Task: estimate the PET-OMAD-S (machine-learned potential) result for hafnium tantalum carbide (Hf2TaC3) (P-3m1, No. 164).
Answer: lowest optical-branch frequency at the BZ center (negative for an imaginary mode) 112.5 cm-1

In experiments on BAs (zincblende, F-43m), the thermal conductivity is 1000 W/(m K) (single crystal, grown by chemical vapor transport). In experiments on unstrained BAs (F-43m), the thermal conductivity is 1320 W/(m K) (295 K). In experiments on unstrained BAs (zincblende, F-43m), the thermal conductivity is 1160 W/(m K) (single crystal, 298 K, natural boron, highest of many spots, time-domain thermoreflectance).
Q: What does DFT-PBEsol give for c-BAs (+1.2% [111] uniaxial strain)?
A: The lowest optical-branch frequency at the BZ center (negative for an imaginary mode) is 676.8 cm-1, the directionally averaged lattice thermal conductivity κL at room temperature is 1169 W/(m K), the lattice thermal conductivity κ⊥ (normal to c) at room temperature is 1173 W/(m K), the phonon thermal conductivity along the c-axis at room temperature is 1160 W/(m K) and the isotropic average of the lattice thermal conductivity tensor at room temperature in the absence of isotopic disorder is 1338 W/(m K).

Task: estimate the DFT-PBEsol result for TiSiC2 (P-4m2, No. 115) (-1.6% (110) biaxial strain).
Answer: volume 11.5 Å³/atom

As measured, unstrained CdCl2 (R-3m) has a volume of 24.94 Å³/atom (diffraction).
Task: estimate the PBE+D4 result for cadmium chloride (CdCl2) (R-3m, No. 166) (+2.4% [11-20] uniaxial strain).
Answer: volume 25.5 Å³/atom

Q: What does r2SCAN fit to orders, Monte Carlo give for LiFeCr4Se8 (F-43m) (transition: Curie)?
A: The Curie temperature from energy mapping is 248 K.

Experimentally, unstrained TiB2 (P6/mmm) has a volume of 8.55 Å³/atom (diffraction).
Task: estimate the DFT-PBEsol result for hexagonal TiB2 (-1.5% (0001) biaxial strain).
Answer: volume 8.2 Å³/atom

Experiment gives Y2O3 (Ia-3) a band gap of 5.6 eV (approximate).
Q: What does DFT (r2SCAN) give for monoclinic Y2O3?
A: The computed minimum vertical gap between the valence and conduction bands is 4.78 eV.

In experiments on LiNO3 (R-3c), the formation enthalpy is -482.9 kJ/mol, or -1.001 eV/atom (298.15 K, National Bureau of Standards evaluation of thermochemical measurements).
Q: What does LAK give for LiNO3 (R-3c, No. 167) (remark: doubtful: it includes the strain energy of another functional's geometry)?
A: The ΔHf is -1.06 eV atom⁻¹.

Q: What does DFT (r2SCAN) give for intermetallic CoAl5 (P2/m, No. 10)?
A: The bulk modulus B is 119 GPa.

Q: What does a learned potential, at 300 K with vibrations, on a structure that the potential relaxed and DFT didn't give for Pr2MgAg3Au4 (R-3m)?
A: The volume at room temperature from a machine-learned potential including vibrational effects is 20.97 Å³/atom.

In experiments on B2O3 (phase not stated), the formation enthalpy is -1272.8 kJ/mol (298 K, crystalline).
Q: What does DFT (r2SCAN) give for B2O3 (I213, No. 199)?
A: The ΔHf is -2.50 eV atom⁻¹.

Task: estimate the r2SCAN+rVV10 result for Cs2NaCmBr6 (Fm-3m, No. 225).
Answer: ΔHf -2.05 eV atom⁻¹

Task: estimate the DFT-PBEsol result for KBa2Si2Cl (Cmmm, No. 65).
Answer: magnetic moment 0.00 Bohr magnetons per atom

Q: What does PET-OMAD-S (machine-learned potential) give for AlBPSb (P3m1, No. 156)?
A: The lowest optical-branch frequency at the BZ center (negative for an imaginary mode) is 80.74 cm-1.

Q: What does DFT (r2SCAN) give for intermetallic Zr2TcIr (Fm-3m, No. 225)?
A: The phonon-limited resistivity at room temperature along the most conductive direction (r2SCAN) is 7.84 μΩ·cm, the resistivity ratio of the least conductive to the most conductive direction at the r2SCAN level is 1, the phonon-limited resistivity at 77 K from the Ziman formula (r2SCAN) is 0.98 μΩ·cm, the temperature coefficient of the phonon-limited resistivity at room temperature in r2SCAN is 0.373 % per K, the Drude scattering time τ at room temperature is 38.7 fs and the plasma energy ħω_p (r2SCAN) is 4.01 eV.

In experiments on MgCO3 (R-3c), the formation enthalpy is -1112.9 kJ/mol, or -2.3069 eV/atom (298 K).
Task: estimate the PBEsol+D3(BJ) result for calcite-type MgCO3.
Answer: ΔHf -2.25 eV atom⁻¹

Task: estimate the rigid-ion Morse (force field) result for TiSiO4 (I-4m2, No. 119) (-1.2% [110] uniaxial strain).
Answer: volume 10.1 Å³/atom

Q: What does CHGNet 0.3.0 (machine-learned potential) give for indium phosphide (InP) (Pa-3, No. 205)?
A: The lowest optical-branch frequency at the BZ center (negative for an imaginary mode) is -30.30 cm-1.

Task: estimate the r2SCAN+U result for iron iodide (FeI2) (Pnnm, No. 58).
Answer: largest altermagnetic band splitting 0.29 eV, mean altermagnetic spin-splitting energy ⟨ΔE⟩ 0.057 eV and altermagnetic (AM) stabilisation energy ΔE = min(E_non-AM) − min(EAM) 5.6 meV per magnetic atom

Q: What does r2SCAN+rVV10 give for lead titanium tin oxide (PbTi2SnO6) (R3, No. 146)?
A: The volume is 15.3 Å³/atom.

Q: What does DFT (r2SCAN) give for intermetallic CaAuZn (Pnma, No. 62)?
A: The mass density is 7.94 g/cm3, the energy relative to competing phases is -34 meV atom⁻¹, the cohesive energy Ec is 2.99 eV atom⁻¹ and the electronic DOS g(EF) is 0.53 per eV per atom.

Q: What does DFT (r2SCAN) give for bismuth chromium oxide (BiCrO4) (I41/amd, No. 141)?
A: The mass density is 6.37 g/cm3, the cohesive energy Ec is 4.53 eV atom⁻¹ and the electronic DOS g(EF) is 0.42 per eV per atom.

Measurements on Li2O (Fm-3m) find a volume of 8.22 Å³/atom (diffraction).
Task: estimate the DFT-PBE result for Li2O (Fm-3m).
Answer: volume 8.3 Å³/atom

Q: What does DFT (r2SCAN) give for intermetallic Pt2Au7In3 (P4/mmm, No. 123)?
A: The bulk modulus B is 144 GPa.